{"formula": "monoclinic C5H12N2S", "sg": "#14", "case": "external pressure of 1 GPa", "xc": "r2SCAN+D3(BJ)", "atomic volume [Å3/atom]": 8.1, "experimental value": "C5H12N2S (P21/c) at ambient pressure: volume = 9.82 Å³/atom (293 K, diffraction)"}
{"formula": "beta-silicon carbide", "case": "Sc_{Si}", "xc": "DD-RSH-CAM", "remark": "further charges may be stable", "emission FWHM at 300 K for electron capture in charge state 0 [eV]": 0.48}
{"formula": "orthorhombic Cr3Nb2Si3", "sg": "#38", "xc": "r2SCAN", "avg. Bader vol. (Nb) [Å³]": 15.0, "avg. Bader vol. (Cr) [Å³]": 11.1, "avg. Bader vol. (Si) [Å³]": 16.0}
{"formula": "monoclinic InCdAgSe3", "sg": "#8", "case": "(010) surface, outermost layer InCdAgSe3, subsurface InCdAgSe3, from the bulk band edges", "xc": "r2SCAN+rVV10", "surface EA [eV]": 5.22}
{"formula": "orthorhombic Rb4O8ICl3", "sg": "#44", "case": "+1% uniaxial strain parallel to [010]", "xc": "r2SCAN", "atomic volume [Å3/atom]": 20.6}
{"formula": "RaMgPH", "sg": "P3m1", "case": "-0.5% biaxial strain in the (0001) plane", "xc": "AK13", "mean electronic dielectric constant ε∞": 5.579, "zero-frequency electronic refractive index (directional average)": 2.362, "optical anisotropy Δn (ne − no)": -0.055}
{"formula": "trigonal Ga5InP3As3", "sg": "#156", "xc": "PET-MAD-S 1.6 (machine-learned potential)", "second-order elastic constant C44 [GPa]": 33.50, "νH": 0.251, "empirical-model Hv [GPa]": 6.152, "longitudinal wave velocity of the polycrystalline aggregate [km/s]": 5.041, "S-wave velocity of the polycrystalline material [km/s]": 2.906, "elastic Debye temperature θD [K]": 340.8}
{"formula": "orthorhombic Fe10Mo2Tb", "sg": "#71", "xc": "r2SCAN", "modulus of rigidity (G) [GPa]": 76, "elastic modulus (E) [GPa]": 198}
{"formula": "monoclinic Zn3Pt4Mg2", "sg": "#12", "xc": "r2SCAN", "volume-specific absorption cross-section σ_abs/V of a small sphere in H₂O (400–700 nm) [μm²/μm³]": 22, "volume-specific absorption cross-section σ_abs/V of a small sphere in H₂O (700–1350 nm) [μm²/μm³]": 5.2}
{"formula": "triclinic Pr2GeO4CN2", "sg": "#2", "xc": "r2SCAN", "remark": "4f levels left out", "energy above the convex hull [meV per atom]": 7, "ρ_calc [g cm⁻³]": 5.39}
{"formula": "trigonal NiMnSb2", "sg": "#164", "xc": "r2SCAN", "absolute value of the nuclear quadrupole coupling constant of nickel [MHz]": 4.87, "frequency of the uppermost Ni NQR line [MHz]": 2.44, "Vzz at the Sb nucleus [×10²¹ V/m²]": 8.93, "Sb-site field-gradient asymmetry parameter": 0.00, "absolute value of the nuclear quadrupole coupling constant of antimony [MHz]": 117, "frequency of the uppermost Sb NQR line [MHz]": 35.2}
{"formula": "monoclinic Sc2HoRb3S6", "sg": "#12", "xc": "r2SCAN+rVV10", "remark": "4f levels left out", "energy above the convex hull [meV per atom]": 6, "ρ_calc [g cm⁻³]": 3.92}